Simulation summary

Q: What does r²SCAN+rVV10 give for melt-quenched amorphous silicon-carbon-oxygen-hydrogen (58 at.% Si, 19 at.% C, 7 at.% O and 16 at.% H, density 2.457 g/cm³) (remark: a learned potential made the glass)?
A: The pressure is -0.4 GPa.

Q: What does DFT (r2SCAN) give for Bi3O3(PO4) [C2/m]?
A: The energy above hull is 0.0 meV/atom, the cohesive energy is 4.47 eV/atom, the density is 7.92 g/cm³ and the formation energy with spin-orbit coupling is -1.600 eV/atom.

Task: estimate the DFT (r2SCAN) result for orthorhombic In5La2Pt3 [Cmc2_1, No. 36].
Answer: nearest neighbours (Pt–In) 2.76 Å and nearest neighbours (La–Pt) 2.89 Å

Task: estimate the hybrid DFT (HSE06) result for trigonal Br8CeCs3Li2 [P-3m1, No. 164].
Answer: calculated least direct gap 4.14 eV

Q: What does hybrid DFT (HSE06) give for tetragonal Cl5Cs2Tl [I4mm, No. 107] (+1.5% uniaxial strain along [110], other dimensions held)?
A: The electron effective mass is 0.73 electron masses.

Q: What does r²SCAN with HSE06 band edges give for the As_{Si} defect in barium tetragermanate-type BaO9Si4 [P321, No. 150] (site 1a at 0 0 0)?
A: The transition level above valence band (+1/-1) is 3.85 eV and the transition level below conduction band (+1/-1) is 2.60 eV.

Q: What does r²SCAN+rVV10 give for P63/mmc Pt2Si3(0001) on Cmcm Fe3Al2Si4(001)?
A: The work of separation is 3.44 J/m², the shortest distance across is 2.15 Å and the contact potential is 0.669 eV.

Task: estimate the DD-r²SCANH result for tetragonal Li2Te [P4/nmm, No. 129].
Answer: calculated smallest direct gap 3.742 eV

Task: estimate the r²SCAN+rVV10 result for tetragonal Cu2GaInTe4 [I-42m, No. 121].
Answer: shear modulus 24.5 GPa, Young's modulus 63.9 GPa, Poisson ratio 0.31, density 6.03 g/cm³, hydrostatic bulk modulus 55.1 GPa and universal anisotropy index 0.78

Task: estimate the r²SCAN+rVV10 result for tetragonal Ag6NbTaTe8 [P-4m2, No. 115].
Answer: electron density of states mass 1.2 m_e, effective density of conduction states at 300 K 3.4e+19 per cm³, distance to the next conduction band 0.07 eV, hole mass 0.58 m_e, hole density of states mass 1.4 m_e and effective density of valence states at 300 K 4e+19 per cm³

Q: What does DFT (r2SCAN) give for orthorhombic O4TiZr [P2_12_12, No. 18] (remark: signs depend on the cell's orientation)?
A: The ions' part of the Pockels coefficient (r52) is -11.4 pm/V, the ions' part of the Pockels coefficient (r41) is -10.5 pm/V and the ions' part of the Pockels coefficient (r63) is -0.56 pm/V.

Task: estimate the DFT (r2SCAN) result for monoclinic AgF6KRb [Cm, No. 8] (at 300 K).
Answer: lattice thermal conductivity 0.87 W/(m K), isotopically pure lattice thermal conductivity 0.87 W/(m K), lattice thermal conductivity in 100 nm grains 0.79 W/(m K), lattice thermal diffusivity 0.37 mm²/s, isochoric heat capacity 2.35 MJ/(m³ K) and heat capacity weighted anharmonic linewidth percent of frequency 6.9

Q: What does hybrid DFT (HSE06) give for monoclinic F4Ir [P2_1/c, No. 14]?
A: The sizes of the largest moments within atomic spheres (Ir) is 0.47 μB and the sizes of the largest moments within atomic spheres (F) is 0.13 μB.

Task: estimate the DFT (r2SCAN) result for tetragonal Ca2P3Pt7Zr [I-4m2, No. 119].
Answer: plasma frequency 2.84 eV, rms Fermi velocity 3.94 ×10⁵ m/s, resistivity times mean free path 26.4 ×10⁻¹⁶ Ω m², lowest plasma frequency 2.06 eV, highest plasma frequency 3.16 eV and resistivity times mean free path along best axis 21.6 ×10⁻¹⁶ Ω m²

Task: estimate the r²SCAN with HSE06 band edges result for the O_{i} defect in cubic La2O4Sr [Fd-3m, No. 227] (in the growth that favours it most).
Answer: formation energy with Fermi level at valence band top (charge +1) 0.34 eV, formation energy with Fermi level at valence band top (charge 0) 1.10 eV, formation energy with Fermi level at valence band top (charge -1) 3.75 eV and formation energy with Fermi level at valence band top (charge -2) 6.01 eV

Q: What does r²SCAN with HSE06 band edges give for a copper-on-terbium antisite in Tb3CuSnS7 [P6_3] (remark: 4f levels left out)?
A: The transition level above valence band (-1/-2) is 1.28 eV, the transition level below conduction band (-1/-2) is 1.28 eV, the transition level above valence band (-2/-4) is 2.41 eV and the transition level below conduction band (-2/-4) is 0.15 eV.

Q: What does r²SCAN+rVV10 give for C4H14Cl2N2OV [C2/c]?
A: The magnetic moment is 0.04 μB per atom.

Task: estimate the DFT (r2SCAN) result for tetragonal Ir2MgV [P4/mmm, No. 123].
Answer: unscreened plasma energy of free electrons 6.11 eV, least unscreened plasma energy over polarisations 5.37 eV, lowest plasmon 17.68 eV, sunlight absorbed by an opaque piece 39 %, daylight through a 10 nm film 18 % and width of hyperbolic range 0.00 eV

Task: estimate the B3LYP result for hexagonal Ni5Pr [P6/mmm, No. 191].
Answer: Debye temperature 332 K
As measured, it has a Debye temperature of 230 K (hexagonal).

Q: What does DFT (r2SCAN) give for the (11-20) trigonal MgSe5Zn4 surface [P3m1, No. 156]?
A: The surface ionization energy is 6.04 eV.

Task: estimate the HSE06, with r²SCAN's spin-orbit correction result for monoclinic C4I5K2Pt2Rb7 [C2/m, No. 12] (light: sun, lifetime: 1, gap: HSE06, bands: semilocal).
Answer: calculated band gap in the cell 1.55 eV

Task: estimate the hybrid DFT (HSE06) result for tetragonal AuTi2Zn [I4/mmm, No. 139].
Answer: formation energy -0.25 eV per atom

Q: What does DFT (r2SCAN) give for hexagonal Cu3ZnZr2 [P6_3/mmc, No. 194]?
A: The quadrupole coupling size (Cu) is 4.27 MHz, the highest NQR line (Cu) is 2.31 MHz, the field gradient Vzz (Zn) is 0.98 ×10²¹ V/m², the field gradient's asymmetry (Zn) is 0.00, the quadrupole coupling size (Zn) is 2.90 MHz and the highest NQR line (Zn) is 0.870 MHz.

Task: estimate the DFT (r2SCAN) result for tetragonal Cu9LaZn2 [I4_1/amd, No. 141].
Answer: electrons per atom (filled shells, Zn 3d) 10 and band centre from the Fermi level (filled shells, Zn 3d) -7.65 eV

Task: estimate the hybrid DFT (HSE06) result for monoclinic Li2S3Sn [C2/c, No. 15].
Answer: calculated band gap 2.32 eV
In the lab, Li2S3Sn (C2/c) shows a band gap of 2.38 eV (monoclinic).

Task: estimate the r²SCAN+rVV10 result for monoclinic Te4Y3 [C2/m, No. 12] (remark: metallic, and in good metals electrons carry most of the heat).
Answer: bulk over shear modulus 1.48, longitudinal sound speed 3.74 km/s, transverse sound speed 2.23 km/s, mean sound speed 2.46 km/s, Debye temperature 230 K and minimum lattice thermal conductivity 0.45 W/(m K)

Q: What does DFT (r2SCAN) give for orthorhombic CoMn2Si3 [P2_12_12_1, No. 19]?
A: The density is 6.17 g/cm³, the energy above competing phases is 47 meV/atom, the cohesive energy is 4.54 eV/atom and the states at Fermi level is 0.43 per eV per atom.

Task: estimate the DFT (r2SCAN) result for tetragonal Rh4Sn6Y [I-42m, No. 121].
Answer: shear modulus 54.5 GPa, Young's modulus 142 GPa, Poisson ratio 0.30, density 8.66 g/cm³, hydrostatic bulk modulus 120 GPa and universal anisotropy index 0.25

Task: estimate the DFT (r2SCAN) result for Ba4Zn4P2BiSbO2 [P1].
Answer: density 6.060 g/cm³, mean distance to the nearest neighbour 2.424 Å, lattice constant a 6.583 Å, lattice constant b 7.098 Å, lattice constant c 8.421 Å and mean distance from Sb to its 3 nearest neighbours 2.717 Å

Q: What does HSE06 with spin–orbit coupling give for electrons in Wadsley–Roth Nb12O33W?
A: The Seebeck coefficient at 600 K (doping 1e+18 per cm³) is -583 μV/K, the Seebeck coefficient at 600 K (doping 1e+19 per cm³) is -386 μV/K, the Seebeck coefficient at 600 K (doping 1e+20 per cm³) is -194 μV/K and the Seebeck coefficient at 600 K (doping 1e+21 per cm³) is -56 μV/K.

Q: What does DFT (r2SCAN) give for the (10-11) hexagonal N2SiTi4 surface [P6_3/mmc, No. 194]?
A: The surface energy is 1.86 J/m².

Task: estimate the r²SCAN+rVV10 result for Ge2TeSe [R3m].
Answer: bulk modulus 31 GPa
In experiments on Ge2TeSe (alloy, R3m), the bulk modulus is 43 GPa (synchrotron powder XRD in a diamond anvil cell).